According to r2SCAN+rVV10, ordered Hf$_{0.5}$Zr$_{0.5}$C (space group #123) has a volume of 12.7 Å³/atom.
According to DFT-PBEsol, ordered Mg$_{0.8}$Zn$_{0.2}$S$_{0.6}$Se$_{0.4}$ (space group #8) has a volume of 23.2 Å³/atom.
At the DFT-PBEsol level, Sc$_{4}$Pb$_{2}$O (space group #139) shows a volume of 20.2 Å³/atom.
According to DFT (r2SCAN), Mg$_{2}$ZrRh$_{4}$Ge (space group #123) has a volume of 15.0 Å³/atom.
In experiments on unstrained InAs (F-43m), the volume is 27.79 Å³/atom (diffraction). According to HISS, wurtzite indium arsenide (space group #186) (+1% uniaxial strain along [11-20]) has a volume of 28.0 Å³/atom.
In the lab, unstrained Bi2Se3 (R-3m) shows a volume of 28.38 Å³/atom (diffraction). At the PET-OMAD-S+D3(BJ) (machine-learned potential) level, rhombohedral bismuth(III) selenide (+2.4% uniaxial strain along [11-20]) shows a volume of 26.7 Å³/atom.
According to r2SCAN+rVV10, Cs$_{2}$Zr(BO$_{3}$)$_{2}$ (space group #166) has a volume of 15.3 Å³/atom.
At the MACE-MPA-0 (machine-learned potential) level, TiVB2 (space group Pmc21) (1 + 1 superlattice) shows a volume of 9.8 Å³/atom.